Simulation summary

HSE06 run on beryllium fluoride (BeF2) (C2/c) finished: calculated Eg = 10.94 eV
r2SCAN run on MoB2O6 (Pmn2_1) finished: calculated Eg = 3.41 eV
HSE06 run on Hg2Ge2O5 (C2/m) finished: calculated Eg = 3.26 eV
HSE06 run on BaHf2O5 (Cmmm) finished: calculated Eg = 4.85 eV
r2SCAN+rVV10 run on Ca2Bi4O7I2 (Cm) finished: calculated Eg = 1.38 eV
PBEsol run on ZrGa2Al (Fm-3m) finished: calculated Eg = 0.00 eV
LDA run on TiMoSeS (P3m1), +1.5% uniaxial strain along [11-20], other dimensions held finished: calculated Eg = 0.00 eV
GW (G₀W₀@PBE) run on HfO2 (P42/nmc) finished: calculated Eg = 6.31 eV; vs experiment: HfO2 (phase not stated): band gap 6.0 eV (gate dielectric)
HSE06 run on Ca3SbH(BH4)2 (P2_1) finished: calculated Eg = 2.64 eV
PBE run on tetragonal beryllium sulfate finished: calculated Eg = 6.90 eV
HSE06 run on Rb2Pb2S3 (C2/c) finished: calculated Eg = 2.32 eV
HSE06 run on Tl3SrInTe3 (Fmm2) finished: calculated Eg = 0.28 eV
PBE0 run on KSc(SO4)2 (C2/m) finished: calculated Eg = 7.34 eV
HSE06 run on Ruddlesden-Popper Ca3Ti2O7 finished: calculated Eg = 4.06 eV; vs experiment: band gap 3.94 eV (single crystal, 300 K, optical absorption)
GW (G₀W₀@PBEsol) run on YGaN2 (P-4m2), -1% biaxial strain in the (001) plane finished: calculated Eg = 1.33 eV
HSE06 run on ordered Ba0.75Ca0.25F2 (Pm-3m) finished: calculated Eg = 7.90 eV
r2SCAN run on Rb4CdO3 (Cc) finished: calculated Eg = 1.48 eV
HSE06 run on Rb2CuCoBr6 (I4/mmm) finished: calculated Eg = 1.49 eV
HSE06 run on Li2PbO2 (P2_1/m) finished: calculated Eg = 3.14 eV
HSE06 run on BiPoI (P3m1) finished: calculated Eg = 1.14 eV
HSE06@PBE run on ordered Rb0.75K0.25H (Pm-3m) finished: calculated Eg = 3.54 eV
r2SCAN run on sodium bismuth sulfide (NaBiS2) (R-3m) finished: calculated Eg = 1.81 eV; vs experiment: NaBiS2 (alloy, Fm-3m): band gap 1.4 eV (nanostructure, optical absorption)
HSE06 run on defect chalcopyrite Hg2GeSe4 (I-4) finished: calculated Eg = 1.29 eV; vs experiment: band gap 1.17 eV (low-temperature tetragonal)
PBE run on Rh2As (Fm-3m) finished: calculated Eg = 0.00 eV